tetragonal Bi$_{2}$Sr$_{3}$BaO (space group #107) was studied in r²SCAN+rVV10, where its rms displacement at 298 K (Ba, c) equals 0.113 Å, its rms displacement at 298 K (Ba, perpendicular to c) equals 0.111 Å, its rms displacement at 298 K (Sr, c) equals 0.109 Å, its rms displacement at 298 K (Sr, perpendicular to c) equals 0.102 Å, its rms displacement at 298 K (Bi, c) equals 0.099 Å and its rms displacement at 298 K (Bi, perpendicular to c) equals 0.101 Å.
Within HSE06, F incorporated on the Te sublattice (F$_{\mathrm{Te}}$) in tetragonal AlGaAg$_{2}$Te$_{4}$ (space group #82) is found to have a transition level above valence band (+1/-1) of 0.83 eV and a transition level below conduction band (+1/-1) of 0.81 eV.
NiCoCrO4 (space group P4122) was studied in r²SCAN+U, where its net moment equals 0.1 μB per atom.
Within B3LYP, monoclinic P$_{2}$Se$_{5}$ (space group #14) (at the r2SCAN+rVV10 geometry) (remark: it relaxed far from the starting structure) is found to have a calculated least direct gap of 2.38 eV.
Within r²SCAN+rVV10, monoclinic ZrCu$_{2}$Te$_{3}$ (space group #12) is found to have a sunlight absorbed by an opaque piece of 61 %, a daylight through a 10 nm film of 33 %, a width of hyperbolic range of 0.00 eV and a mean interband ε2 from 800 to 2500 nm of 5.9.
Within r²SCAN+rVV10, Rb4ZnSb2 (space group R-3m) (at 300 K) is found to have a median free path (heat carriers) of 13 nm, a median speed (heat carriers) of 1.3 km/s and a median lifetime (heat carriers) of 8.8 ps.
ZnVO3 (space group P-1) was studied in r²SCAN+U (remark: without LO-TO splitting), where its top optical phonon equals 736 cm⁻¹.
Within r²SCAN+rVV10, monoclinic Np$_{2}$CrRb$_{3}$S$_{6}$ (space group #12) is found to have a net moment of 0.0 μB per atom.
As measured, NiO (Fm-3m) has a zone-centre TO phonon of 401 cm⁻¹ (NaCl type). Within PBEsol, NiO (space group Fm-3m) is found to have a TO phonon at Γ of 357 cm⁻¹.
triclinic Sn$_{2}$AlNaF$_{8}$ (space group #2) was studied in r²SCAN shifted to the HSE06 gap, where its refractive index at long wavelengths equals 1.60, its electronic permittivity equals 2.57, its refractive index at 589 nm equals 1.63, its birefringence at long wavelengths equals 0.055, its birefringence at 589 nm equals 0.067 and its Abbe number equals 31.
Within r²SCAN+rVV10, triclinic PuCsGeS$_{4}$ (space group #2) is found to have a nearest neighbours (Ge–S) of 2.19 Å, a nearest neighbours (Pu–S) of 2.83 Å and a nearest neighbours (Cs–S) of 3.40 Å.
monoclinic ReTl$_{2}$KBr$_{8}$ (space group #10) was studied in r2SCAN, where its magnon bandwidth equals 128 meV.
The (210) surface of perovskite KNiF3 (space group Pm-3m) (ending in half a plane of KF over NiF2) was studied in r²SCAN+U, where its outer atoms move out from slab middle (K) equals -0.21 Å and its outer atoms move out from slab middle (F) equals -0.05 Å.
Measurements on K2Pd(CN)4 (P21/c) find a volume of 20.44 Å³/atom (diffraction). Within r2SCAN, K2Pd(CN)4 (space group P21/c) is found to have a volume of 20 Å³ per atom.
monoclinic PuRb$_{3}$Br$_{6}$ (space group #14) was studied in r²SCAN+U, where its magnetisation equals 0.14 T.
Within r2SCAN, tetragonal GaFe$_{6}$Si (space group #123) is found to have a unscreened plasma energy of free electrons of 3.99 eV, a least unscreened plasma energy over polarisations of 3.93 eV, a lowest plasmon of 19.32 eV, a plasmonic quality −ε1/ε2 at 633 nm of 0.39, a sunlight absorbed by an opaque piece of 37 % and a daylight through a 10 nm film of 20 %.
Within r2SCAN, tetragonal V$_{2}$PaCsO$_{7}$ (space group #123) is found to have a sizes of spin moments (with spin-orbit coupling, V) of 0.62 μB.
In experiments on BaBi6O4(PO4)4 (P-1), the volume is 13.81 Å³/atom (293 K, diffraction). Within r2SCAN, BaBi6O4(PO4)4 (space group P-1) is found to have a volume of 14 Å³ per atom.
rhombohedral LaAlO$_{3}$(10-14) with a hexagonal MoS$_{2}$(0001) overlayer, coincidence cell 3 was studied in r²SCAN+rVV10 with HSE06 band edges, where its valence offset (film less substrate) equals 2.02 eV and its conduction offset (film less substrate) equals -1.78 eV.
Zr3RuAl3Si2 (space group P-62m) was studied in r2SCAN, where its energy of formation equals -0.8 eV per atom.
Within r²SCAN+rVV10 with HSE06 band edges, α-SrTa$_{2}$O$_{6}$(100) with a cubic GaAs(110) overlayer is found to have a valence offset (film less substrate) of 4.40 eV and a conduction offset (film less substrate) of 0.91 eV.
Within r²SCAN+rVV10, tetragonal Cd$_{2}$Cs$_{2}$AsP (space group #99) is found to have an energy above hull of 2 meV/atom, a cohesive energy of 2.33 eV/atom and a density of 5.52 g/cm³.
Measurements on CdO (rocksalt, Fm-3m) find a smallest direct gap of 2.3 eV (optical band gap). CdO (space group P3m1) was studied in r2SCAN (remark: doubtful: the gap is so narrow that the bands may be crossed or inverted), where its calculated smallest direct gap equals 0.090 eV.
Within r2SCAN, CaSc4Rh5 (space group P4/mmm) is found to have a field gradient Vzz (Ca) of -1.44 ×10²¹ V/m², a field gradient's asymmetry (Ca) of 0.00, a quadrupole coupling size (Ca) of 1.42 MHz and a highest NQR line (Ca) of 0.305 MHz.
ZnGa2SnAs4 (space group I-42m) was studied in r2SCAN, where its mean electron mass equals 0.04 electron masses.
Within r2SCAN, NPbTb2 (space group P63/mmc) (remark: 4f moments left out) is found to have a net moment of 0.0 μB per atom.
Within r²SCAN with HSE06 band edges, Cl incorporated on the Se sublattice (Cl$_{\mathrm{Se}}$) in monoclinic RuAsSe (space group #4) (2a position (0.35, 0.88, 0.88), optimal growth conditions for forming this defect) (remark: further charges may be stable) is found to have a formation energy with Fermi level in mid gap of 0.96 eV.
Within SCAN, orthorhombic RuMgO$_{4}$ (space group #30) (+1.6% equibiaxial strain in (001), other strain components zero) is found to have a density of states within about 0.4 eV of the Fermi level of 0.643 states/eV per atom.
tetragonal AgNi$_{3}$Co$_{2}$ (space group #123) ((001) plane strained biaxially by +0.75%) was studied in PBEsol+DMFT, where its largest lasting moment of a d shell in the paramagnet equals 1.324 μB, its largest instantaneous moment of a d shell equals 1.764 μB and its mass enhancement of the quasiparticles equals 3.220.
Na2CuGaF6 (space group C2/m) was studied in r2SCAN, where its lowest optical phonon at the zone centre (negative if imaginary) equals 16.35 cm⁻¹, its mean electronic relative permittivity equals 2.099 and its long-wavelength refractive index (mean over directions) equals 1.449.
In the lab, KNH2 (P21/m) shows a formation enthalpy of -28.3 kcal/mol (298 K). Within r²SCAN+rVV10, monoclinic KNH$_{2}$ (space group #11) is found to have an energy of formation of -0.5 eV per atom.
Electrons in Rh6Sn5B2 (space group P-62m) was studied in HSE06 + SOC, where its highest power factor over relaxation time (300 K) equals 0.054 ×10¹⁰ W/(m K² s), its highest power factor over relaxation time (600 K) equals 0.030 ×10¹⁰ W/(m K² s) and its highest power factor over relaxation time (900 K) equals 0.11 ×10¹⁰ W/(m K² s).